NbMo7 (space group R-3m), neutral Mo vacancy (site 3 of 3), 32-atom cell, Mo-rich / r2SCAN-L (remark: doubtful: it includes the strain energy of another functional's geometry) / formation enthalpy 3.34 eV
GaS (space group No. 166), point defect $\mathrm{Se_{S}}$, growth conditions giving the lowest defect formation energy / r2SCAN+rVV10 with HSE06 band edges / defect formation energy E^f for a mid-gap Fermi level 0.10 eV
BiSc$_{2}$S (space group No. 166) / DFT-r2SCAN / ΔH$_{f}$ -1.39 eV/atom
ScSbS$_{3}$ (space group No. 11) / r2SCAN+rVV10 / convex hull distance ΔE$_{hull}$ 48 meV atom⁻¹ / E$_{coh}$ 4.47 eV/atom / volumetric mass density 3.76 g/cc / energy of formation including the spin-orbit interaction -1.214 eV/atom
Bi$_{2}$TeS$_{2}$ (space group No. 62) / r2SCAN+rVV10 / cell volume per atom 28.8 Å³ per atom
AuSr$_{2}$F$_{6}$ (space group No. 64) / r2SCAN shifted to the HSE06 gap / static refractive index n(0) 1.56 / ε$_{inf}$ 2.44 / refractive index at 589 nm 1.58 / zero-frequency electronic birefringence Δn(0) 0.039 / refractive-index anisotropy at 589 nm 0.044 / constringence 55
VB (space group No. 141) / DFT-r2SCAN / number of electrons in occupied 3d states per V atom 3.9 / E$_{F}$-referenced center of mass of the occupied V 3d partial DOS -2.54 eV / number of electrons in occupied 2p states per B atom 2.6 / E$_{F}$-referenced center of mass of the occupied B 2p partial DOS -4.59 eV
WTa$_{2}$B$_{2}$ (space group No. 127) / DFT-r2SCAN / Re ε$_{r}$ at 633 nm wavelength 3.3 / ε$_{2}$ at 633 nm 26
Hf2NiGe2 (space group C2/m), (010) surface, 5.9 Å film / DFT-PBEsol / surface energy σ 2.29 J m⁻²
Rh$_{5}$Ti$_{2}$As (space group No. 55) / DFT-r2SCAN / ω$_{p}$ 0.99 eV / RMS Fermi velocity 2.36 ×10⁵ m/s / ρ·λ 130 ×10⁻¹⁶ Ω m² / ħω_p,min 0.80 eV / maximum plasma frequency 1.13 eV / ρλ product along the best axis 91.0 ×10⁻¹⁶ Ω m²
C$_{8}$H$_{14}$O$_{2}$N$_{2}$ (space group No. 2) / r2SCAN+rVV10 / convex hull distance ΔE$_{hull}$ 93 meV atom⁻¹ / E$_{coh}$ 4.54 eV/atom / volumetric mass density 1.37 g/cc
rutile MgF2 (space group P42/mnm) / rev-vdW-DF2 / elastic constant C$_{33}$ 195 GPa / elastic constant C$_{44}$ 52.8 GPa / elastic constant C$_{66}$ 93.2 GPa [observed: C33 204.9 GPa (single crystal, 300 K), C44 55.2 GPa (single crystal, 298 K, ultrasonic pulse), C66 96 GPa (single crystal)]
Zn$_{4}$Mg$_{8}$La (space group No. 139) / DFT-r2SCAN / shear modulus 39.9 GPa / Young's modulus 95.2 GPa / Poisson ratio (ν) 0.19 / volumetric mass density 3.74 g/cc / bulk modulus −V(∂P/∂V) 51.3 GPa / universal elastic anisotropy index 0.10
Bi$_{3}$Ba$_{4}$ (space group No. 220) / DFT-r2SCAN / SC gap 0.029 meV / London penetration length 150 nm / coherence length ξ 960 nm / electronic specific heat coefficient γ including electron-phonon enhancement 29 mJ/(K² mol of formula units) / Fermi-level density of states g(E$_{F}$) summed over spin 1.21 per eV per atom / Drude plasma energy 1.6 eV
C$_{10}$H$_{4}$N$_{2}$S$_{4}$ (space group No. 14) / r2SCAN+rVV10 / 46 component of the elastic stiffness tensor in Voigt notation 2.6 GPa
GaIrMg$_{4}$ (space group No. 140), recoil-free γ-ray resonance absorption by iridium-193 / DFT-r2SCAN / Ir IS vs. Ir metal 0.42 mm/s